Computed values

When Na2SnI4 (Fmmm) (gap: HSE06, wavelength: 589, thickness: 500) is calculated with an independent-particle absorption spectrum (r2SCAN, shifted to HSE06's gap), the theoretical offset of the absorption edge above Eg is 0.17 eV, the index of refraction n for 589 nm light is 2.49 and the Δn(589 nm) is 0.294. We ran LDA on rock-salt ScAs (Fm-3m) and found that its density of states within about 0.2 eV of the Fermi energy is 0.139 states/eV per atom, its intraband plasma frequency ωp (isotropic average) is 3.108 eV and its directionally averaged resistivity–mean free path product is 37.47 10⁻¹⁶ Ω m². When K2Se (Fm-3m) (on the lattice of K2Te) is calculated with PBEsol, the nearest-neighbor distance averaged over all atoms is 3.494 angstrom and the average Se-site bond length (8 nearest neighbors) is 3.494 angstrom. When TlLaSe2 (R-3m) is calculated with G0W0 with spin-orbit coupling, the theoretical energy band gap is 2.40 eV. We ran r2SCAN on LuScBe2Ga2 (P3m1) and found that its modulus of rigidity is 85.2 GPa and its elastic modulus (E) is 196 GPa. We ran r2SCAN on K3AsSe3 (P213) and found that its high-frequency dielectric constant is 3.85. When delta1-MoN is calculated with r2SCAN, the volume per atom is 10.1 Å³/atom. Experiment gives MoN (P63mc) a volume of 10.01 Å³/atom (diffraction). We ran PBE on Nb2HfC (P63/mmc) and found that its density of states within about 0.2 eV of the Fermi energy is 0.997 states/eV per atom. We ran r2SCAN on BaCaBiScO6 (F-43m) and found that its density ρ is 6.18 g cm⁻³ and its E_coh is 5.32 eV/atom. When Bi6Cd3Te2Cl8 (P-1) (no spin) is calculated with r2SCAN+rVV10, the density ρ is 6.20 g cm⁻³ and the E_coh is 2.69 eV/atom. We ran r2SCAN+rVV10 on K3Mo2Cl9 (P63/m) and found that its ΔHf is -1.75 eV/atom. When 3R-CaSi2 (+1.2% uniaxial strain along [11-20]) is calculated with PBEsol, the volume per atom is 22.0 Å³/atom. Measurements on unstrained CaSi2 (P-3m1) find a volume of 22.25 Å³/atom (diffraction). When Ag3Ir(CN)6 (Im-3m) is calculated with r2SCAN, of the electrons alone, at long wavelengths, the index of refraction (n) is 1.433 and the linear birefringence is 0.000. We ran r2SCAN on Sr2Mn2NiAs3 (P63/mmc) and found that its net spin moment is 0.00 μ_B/atom. We ran r2SCAN on BaLuPt2 (P21/m) and found that its volume per atom is 24.9 Å³/atom. We ran PBEsol on PtNiGeSi (P4mm) and found that its c13 is 127.0 GPa, its c33 is 343.2 GPa, its c44 is 75.03 GPa and its Poisson's ratio (Voigt–Reuss–Hill average) is 0.350. We ran PBE on NbRuH6 (Fm-3m) and found that its net spin moment is 0.12 μ_B/atom. When BN (F-43m) is calculated with WC, the theoretical energy band gap is 4.41 eV. Experiment gives it a band gap of 6.4 eV (zincblende, 300 K). We ran PBEsol on a (110) film of ScN (about 10 Å thick, with Ti for the outermost Sc) and found that its net spin moment is 0.09 μ_B/atom. When K2PbCl6 (P21/c) is calculated with r2SCAN+rVV10, the density ρ is 3.27 g cm⁻³, the formation energy ΔEcp relative to the most competing phases is -23 meV/atom and the E_coh is 3.02 eV/atom. When La2NiMnO6 (P21/c) (double counting: following, kelvin: 600) is calculated with PBEsol+DMFT at 600 K, paramagnetic, the theoretical energy gap of the paramagnetic state from dynamical mean-field theory is 2.7 eV, the largest persistent on-site moment along one axis in the paramagnetic DMFT solution is 3.0 μ_B and the maximum instantaneous local moment along a single axis (DMFT) is 3.16 μ_B. When La2NiMnO6 (P21/c) is measured, the band gap is 1.4 eV. We ran a learned potential on Zn2PF (I-42d) and found that its energy of the lowest competing structure from a structure search relative to this crystal (both relaxed with an MLIP only) is -137 meV/atom. When CaPbTeO6 (P42nm) is calculated with r2SCAN, the incompressibility is 139 GPa. When Pb2SnF6 (Imm2) is calculated with HSE06, the theoretical minimum vertical gap between the valence and conduction bands is 4.67 eV.